How well do first-principles methods describe La4Re6O19 (I23)?

Band gap
- measured: 0 eV (KSbO3-type cubic, metallic, no gap)
- calculated, DFT-r2SCAN: 0.00 eV
- calculated, r²SCAN+rVV10: 0.00 eV